CH5B9Br5Cs(101) surface [P4/nmm, #129], H termination above H, from the bulk band edges
functional: r²SCAN+rVV10
surface electron affinity: 2.62 eV

F6 Hg2 Nb1 [P-31m, #162]
functional: r²SCAN+rVV10
states at the Fermi level: 0.063 per eV per atom

Ba1 Nb2 O11 P2(10-14) surface [R-3c, #167], O termination above O, O and Nb
functional: DFT (r2SCAN)
filled surface states above valence top: 1.28 eV
tensile surface stress averaged over directions: -1.0 N/m

F16 Sb2 Xe1 [P-1, #2]
functional: r²SCAN+rVV10
volume: 14.7 Å³/atom

As1 Cr2 Na2 Se6 [C2/m, #12]
functional: DFT (r2SCAN)
effective density of valence states at 300 K: 1.6e+20 per cm³
distance to the next valence band of its spin: 0.38 eV
distance to the valence top of the other spin: 0.23 eV

Mo1 Na1 O4 Rb1 [P2_1/m, #11]
functional: r²SCAN shifted to the HSE06 gap
onset of direct absorption at 1 per μm: 6.12 eV
calculated onset above band gap: 0.08 eV
onset of direct absorption at 10 per μm: 6.18 eV
direct absorption at 589 nm: 0.00 per μm
efficiency of an ideal solar cell 0.5 μm thick by direct absorption: 0.0 %

La1 Ni7 O12 [Im-3, #204]
functional: CHGNet 0.3.0 (machine-learned potential)
lowest optical phonon at the zone centre (negative if imaginary): 75.58 cm⁻¹

ZnSn2 [I4/mcm], Mg substituting for Zn, 1 in 8
functional: optPBE-vdW
remark: doubtful: it relaxed to a cell whose proportions differ from the given one's by over 8%
density of states within about 0.4 eV of the Fermi level: 0.457 states/eV per atom

La1 Pd1 Si1 Zn2 [Imm2, #44]
functional: DFT (PBEsol)
lowest optical phonon at the zone centre (negative if imaginary): 57.06 cm⁻¹

a-Si15.6B11Ca6.1Y5.3O61.9
functional: r²SCAN with HSE06's shift
remark: a learned potential made the glass
calculated Tauc gap: 6.767 eV
refractive index at 633 nm: 1.614

a-Ta18.8Ga13.6O67.5
functional: r²SCAN+rVV10
remark: a learned potential made the glass; this method failed its lab check; its conductivities tend to be low
Allen-Feldman thermal conductivity (600 K): 0.794 W/(m K)

copper(II) sulphide [P4_2/mmc, #131]
functional: MACE-MPA-0 (machine-learned potential)
volume: 18.0 Å³/atom
experimental value: CuS (P63/mmc): volume 16.82 Å³/atom (55 K, diffraction)

Ta3Cu2 [I4/mmm]
functional: optB86b-vdW
energy of formation: 0.03 eV/atom

ScCuAg [P4/nmm]
functional: DFT (r2SCAN)
interband ε2 (3 eV): 9.5
interband ε2 (5 eV): 8.0

Fe1 Ru2 Si1 [P4/mmm, #123]
functional: DFT (r2SCAN)
volume: 12.6 Å³/atom

As1 Sn2 Ti6(11-21) surface [P-62m, #189]
functional: DFT (r2SCAN)
adsorption energy of whole H2O in r2SCAN: -0.95 eV

dilead trioxide [P2_1/c, #14]
functional: hybrid DFT (HSE06)
calculated band gap: 2.07 eV

strontium disulfide [I4/mcm, #140]
functional: DFT-LDA
calculated band gap: 1.07 eV
experimental value: SrS2 (C2/c): band gap 2.47 eV (nanostructure, diffuse reflectance)

Gd1 Pt1 [Pnma, #62]
functional: optB88-vdW
spin moment of Gd: 6.95 μB

As2 O8 Pd3 [P-1, #2]
functional: DFT (r2SCAN)
field gradient Vzz (As): -9.59 ×10²¹ V/m²
field gradient's asymmetry (As): 0.59
quadrupole coupling size (As): 72.1 MHz
highest NQR line (As): 38.1 MHz

Al1 Cr1 Hf1 [Amm2, #38]
functional: DFT (r2SCAN)
states at the Fermi level: 0.66 per eV per atom

Na1 Nb1 Se2 [P6_3/mmc, #194]
functional: hybrid DFT (HSE06)
calculated band gap: 0.98 eV

Hg4 Pd3 Zr1 [I4/mmm, #139]
functional: hybrid DFT (HSE06)
remark: doubtful: it includes the strain energy of another functional's geometry
energy of mixing from ZrHg and PdHg in the P4/mmm structure: 139.3 meV/atom

Ag1 Ba2 Sb1 [Fm-3m, #225]
functional: r²SCAN+rVV10
calculated least direct gap: 0.80 eV
calculated band gap with spin-orbit coupling: 0.42 eV

Lu1 P1 Se4 [P-1, #2]
functional: r²SCAN+rVV10
energy of formation: -0.93 eV/atom

CuInS2 [Pna21], electrons
functional: r²SCAN + spin-orbit coupling
remark: The undoped crystal's own electrons and holes change the coefficient by 10 μV/K or more up to 10¹⁸ per cm³ at 600 K and up to 10¹⁹ at 900 K, and the second set's often at heavier doping and lower temperature too. Those values hang on the gap, and on giving electrons and holes the same relaxation time. r2SCAN usually makes a gap too narrow. HSE06 gives these bands a gap of 1.21 eV
Seebeck coefficient at 300 K (doping 1e+18 per cm³): -200 μV/K
Seebeck coefficient at 300 K (doping 1e+19 per cm³): -70 μV/K
Seebeck coefficient at 300 K (doping 1e+20 per cm³): -24 μV/K

MgAl [Pmma]
functional: DFT (r2SCAN)
interband ε2 (3 eV): 6.4
interband ε2 (5 eV): 1.2

neodymium oxide fluoride [Pnma, #62]
functional: DFT (r2SCAN)
static permittivity: 15.5

TaSe2–Sb2Te3 monolayer interface
functional: r²SCAN+rVV10
unrelaxed work of separation: 0.296 J/m²
spacing: 3.387 Å
work function of the contact: 5.616 eV
change of vacuum level on adding the sheet: -0.622 eV

rock-salt lithium fluoride
functional: PBE0
highest phonon at Γ with LO-TO splitting: 651 cm⁻¹
LO phonon at Γ: 651 cm⁻¹
experimental value: zone-centre LO phonon 659 cm⁻¹ (NaCl type)

chalcopyrite ZnGeSb2 [I-42d, #122], (001)-plane biaxial strain: -1.5%
functional: DFT (r2SCAN)
strain normal to the (001) plane: 1.369 %

Ge2 Nb1 Sb2 Zr1 [P4mm, #99], -3% biaxial (001) strain at constant perpendicular cell length
functional: DFT (r2SCAN)
density of states within about 0.2 eV of the Fermi level: 0.255 states/eV per atom
energy relative to the unstrained cell: 33.75 meV/atom
mean in-plane stress, positive in tension: -9.632 GPa